Sr2Nb2O7 (Cmc21, Z = 4, diffraction) | experimental | conventional cell volume 597.4 Å³
Ba2TiS4 (Pnma, Z = 4, diffraction) | experimental | conventional cell volume 763.7 Å³
HfGeSe (P4/nmm, Z = 2, diffraction) | experimental | conventional cell volume 111.7 Å³
B2Pd5 (C2/c, 28 atoms per cell, diffraction) | experimental | conventional cell volume 343.3 Å³
FeTiO3 (ilmenite, R-3, hexagonal axes, Z = 6, synthetic, X-ray diffraction) | experimental | conventional cell volume 315.7 Å³
PuPd (Pnma, 8 atoms per cell, diffraction) | experimental | conventional cell volume 188.9 Å³
H11C6NO2 (Pccn, Z = 4, 297 K, diffraction) | experimental | conventional cell volume 726.5 Å³
CsCuHfSe3 (Cmcm, Z = 4, single crystal, 173 K, single-crystal X-ray diffraction) | experimental | conventional cell volume 625.2 Å³
PH7N2O4 (P212121, Z = 4, diffraction) | experimental | conventional cell volume 471.8 Å³
PbHg3Ti4O12 (cubic A-site-ordered quadruple perovskite, Im-3, 40 atoms per cell, 295 K, neutron powder diffraction) | experimental | conventional cell volume 461.6 Å³
ZrPdSn (AgAsMg type, F-43m, Z = 4, powder) | experimental | conventional cell volume 252.6 Å³
K2NaInSb2 (Cmce, Z = 8, single crystal, single-crystal X-ray diffraction) | experimental | conventional cell volume 1613 Å³
TbCuMo2O8 (Pbca, Z = 8, diffraction) | experimental | conventional cell volume 1454 Å³
AuZn (β' cP2, Pm-3m, Z = 1) | experimental | conventional cell volume 31.26 Å³
TbInAu2 (Fm-3m, 16 atoms per cell) | experimental | conventional cell volume 330.4 Å³
PbO2 (rutile, P42/mnm, 6 atoms per cell) | experimental | conventional cell volume 83.28 Å³
PrN (NaCl type, Fm-3m, Z = 4, 298 K) | experimental | conventional cell volume 137.4 Å³
Cd(SbO3)2 (P-31m, 9 atoms per cell, powder XRD) | experimental | conventional cell volume 114.2 Å³
UTl3 (AuCu3 type, Pm-3m, 4 atoms per cell, given as U-U distance) | experimental | conventional cell volume 101.8 Å³
Fe4Te2C11O11 (Pccn, 112 atoms per cell, diffraction) | experimental | conventional cell volume 1887 Å³
Sr2ZnCu2(SO)2 (I4/mmm, Z = 2, powder X-ray diffraction) | experimental | conventional cell volume 284.6 Å³
ThSi2 (P6/mmm, Z = 1, diffraction) | experimental | conventional cell volume 61.13 Å³
MnRuAs (P-62m, Z = 3) | experimental | conventional cell volume 133.2 Å³
CeNi5Sn (P63/mmc, Z = 4, diffraction) | experimental | conventional cell volume 411.1 Å³